PtSnS [Pca21], (010) surface, ending in S over Pt, from the bulk band edges
functional: DFT-r2SCAN
surface IP: 5.87 eV

Hf2Rh5Sb [Pbam]
functional: DFT-HSE06
computed E_g (with SOC): 0.00 eV

Tm on Cd2SeTe(110)
functional: DFT-r2SCAN
interfacial energy γ: -3.05 J/m²

CsCl-type AgCd, +1.5% biaxial strain parallel to (001)
functional: SCAN
atomic volume: 18.4 A^3/atom
experiment: unstrained AgCd (Pm-3m): volume 18.46 Å³/atom (diffraction)